KNaPtAs2 (P2_1/c, monoclinic) by PET-MAD, harmonic, at constant volume, on a structure that the potential relaxed and DFT didn't -> lattice specific heat Cv at 298 K (harmonic phonons, ML potential) 119.5 J/(mol K)
hcp ruthenium metal (Ru), 6 GPa by PET-OMAD-S (machine-learned potential) -> S at 298.15 K 26.03 J/(mol K); vs measured: Ru (P63/mmc) at ambient pressure: standard entropy = 28.5 J/(mol K) (298.15 K, evaluated compilation)
WAlB (Cmcm) by r2SCAN, quasi-harmonic to first order, at constant pressure, with the electrons' part, if any -> r2SCAN-calculated heat capacity Cp at 300 K 58.8 J/(mol K)
RbMn3CrO8 (P-3m1, trigonal), element: Rb by a learned potential, harmonic, at constant volume, on a structure that the potential relaxed and DFT didn't -> lattice specific heat Cv at 298 K (harmonic phonons, ML potential) 231 J/(mol K)